First-principles data

optB86b-vdW run on Ag2CuNTe4 (#82) finished: DOS near EF (about ±0.2 eV) = 0.391 states/eV per atom
DFT-r2SCAN run on Ag2BiTeO6 (#148) finished: electronic DOS at the Fermi energy = 0.44 per eV per atom
DFT-r2SCAN run on Ca3SbN (P63/mmc) finished: Sb quadrupolar coupling constant CQ (absolute value) = 122 MHz, highest-frequency Sb NQR line = 36.5 MHz, principal component of the electric field gradient at the nitrogen site = -2.35 ×10²¹ V/m², N-site field-gradient asymmetry parameter = 0.00, N quadrupolar coupling constant CQ (absolute value) = 1.16 MHz, highest-frequency N NQR line = 0.869 MHz
DFT-HSE06 run on BaCuFeCmO5 (#99) finished: calculated electronic band gap = 2.40 eV
DFT-r2SCAN run on RhIn0.233Ga0.767 (Pm-3m), random alloy finished: alloy mixing energy E_mix = 32.3 meV per atom, enthalpic interaction parameter = 0.361 eV per shared site, theoretical density = 10.67 g/cm^3, relative volume deviation from Vegard's law = 0.5 %
DFT-r2SCAN run on L10 PdCd finished: bulk elastic modulus = 129 GPa
SevenNet-l3i5 (machine-learned potential) run on Cu2Ga2Se3Te (#5) finished: lowest zone-center optical phonon frequency (negative if imaginary) = 58.32 cm-1
MACE-MPA-0 (machine-learned potential) run on Ta2WO8 (#8) (remark: doubtful) finished: volume = 14.3 A^3/atom
r2SCAN+rVV10 run on BaLaAgSe2S (#63), at 600 kelvin finished: median free path of the heat carriers = 11 nm, thermal-conductivity-weighted median phonon group velocity = 1.8 km s⁻¹, median phonon lifetime (heat-carrying modes) = 6.0 ps
r2SCAN+rVV10 run on Ag2ZnSnTe3S (#8) finished: phonon free energy at 50 K = 21 meV per atom, phonon free energy at 100 K = 13 meV per atom, phonon free energy at 200 K = -16 meV per atom, phonon free energy at 298 K = -57 meV per atom, phonon free energy at 600 K = -225 meV per atom, phonon free energy at 1000 K = -508 meV per atom
DFT-r2SCAN run on NbFeIrGa (F-43m) finished: imaginary dielectric function ε2 (interband only) at 0.5 eV = 56, imaginary dielectric function ε2 (interband only) at 0.75 eV = 30, imaginary dielectric function ε2 (interband only) at 1 eV = 23, imaginary dielectric function ε2 (interband only) at 1.25 eV = 23, imaginary dielectric function ε2 (interband only) at 1.5 eV = 24, imaginary dielectric function ε2 (interband only) at 2 eV = 24
DFT-r2SCAN run on Au4AlSn5 (#12) finished: gold 5d density of states at the Fermi energy per eV per gold atom = 0.079, aluminum 3p density of states at the Fermi energy per eV per aluminum atom = 0.28, tin 5s density of states at the Fermi energy per eV per tin atom = 0.083, tin 5p density of states at the Fermi energy per eV per tin atom = 0.42
DFT-r2SCAN run on RuAg2Cu3 (P3m1), +2.4% biaxial strain in the (0001) plane finished: DOS near EF (about ±0.2 eV) = 0.447 states/eV per atom, spin polarisation near the Fermi level = -11.23 %
DFT-r2SCAN run on Ta2O5 (tantalum pentoxide) (#59) finished: volume = 13.8 A^3/atom [expt.: Ta2O5 (Pmmm): volume = 12.73 Å³/atom (diffraction)]
DFT-r2SCAN run on Bi3In4S10 (#2) finished: average Bader volume of Bi = 24.1 Å3, average Bader volume of In = 15.3 Å3, average Bader volume of S = 26.6 Å3
DFT-r2SCAN run on VNiSi (Pnma), (001) surface, ending in V over Si finished: scalar surface stress ½ Tr f (positive if tensile) = 2.1 N/m